Computed values

Task: estimate the GGA-PBEsol result for CdHg2Te5Zn2 [R3m].
Answer: min. optical phonon freq. at Γ (imag. as negative) 18.26 cm⁻¹

Task: estimate the r2SCAN meta-GGA result for FeV2Se4 [Cm].
Answer: volume 19.2 A^3/atom

Task: estimate the HSE06 hybrid DFT result for BaCl3ISr [R3m].
Answer: volume 35.8 A^3/atom

Q: What does r2SCAN meta-GGA give for In3Pt4Sr2 [Cmce]?
A: The width of the energy range where the principal components of Re ε differ in sign is 0.00 eV and the absorptive part ε_2 of the interband dielectric function averaged from 800 to 2500 nm is 46.

Q: What does r2SCAN meta-GGA give for full-Heusler LuPd2Sn?
A: The phonon cutoff frequency is 156 cm⁻¹, the mean phonon frequency is 97 cm⁻¹, the θ_D (from mean phonon frequency) is 185 K, the maximum phonon gap is 0 cm⁻¹, the zero-point vibrational energy is 18.0 meV per atom and the specific heat capacity at constant volume c_V (T = 298 K) is 0.193 J/(g K).
Experiment gives it a Debye temperature of 246 K (cubic L21 Heusler, ceramic, calorimetric, relaxation calorimetry).

Q: What does r2SCAN meta-GGA give for Ca2CuNiSn4 [Amm2]?
A: The Ni 3d orbital occupancy per atom is 9.0, the Ni 3d-band center vs. E_F (occupied states) is -1.80 eV, the Cu 3d orbital occupancy per atom is 9.8, the Cu 3d-band center vs. E_F (occupied states) is -3.41 eV, the Sn 5s orbital occupancy per atom is 1.5 and the Sn 5s-band center vs. E_F (occupied states) is -7.60 eV.

Q: What does r2SCAN meta-GGA give for AlCuSe4Zn2 [I-42m]?
A: The E above hull is 0.0 meV per atom, the cohesive energy (E_coh) is 3.37 eV/atom and the ρ is 5.03 g/cc.

Task: estimate the r2SCAN+U result for FeTe2O5 [Pna21].
Answer: average electron effective mass 1.30 m_0

Task: estimate the HSE06 hybrid DFT result for Ag2F11Sr [I4/mcm].
Answer: maximum absolute site-projected moment within F spheres 0.40 μ_B and maximum absolute site-projected moment within Ag spheres 0.12 μ_B

Task: estimate the HISS+SOC result for Pb4SSe2Te [Cm] (+2% uniaxial strain parallel to [001]) (remark: doubtful: the k-points may have missed a band edge, or a crossing of bands).
Answer: theoretical energy gap 0.80 eV

Task: estimate the r2SCAN meta-GGA result for PdRh3Sb2 [Pmc21].
Answer: Sb 5p orbital occupancy per atom 3.1 and Sb 5p-band center vs. E_F (occupied states) -4.83 eV

Q: What does r2SCAN meta-GGA give for Cs2O4RbV [P21/m]?
A: The electron effective mass along [010] is 1.6 m_0, the conduction-band effective mass at 4° from the a axis is 2.2 m_0 and the electron effective mass m_e* at 4° from the (001) normal is 3.3 m_0.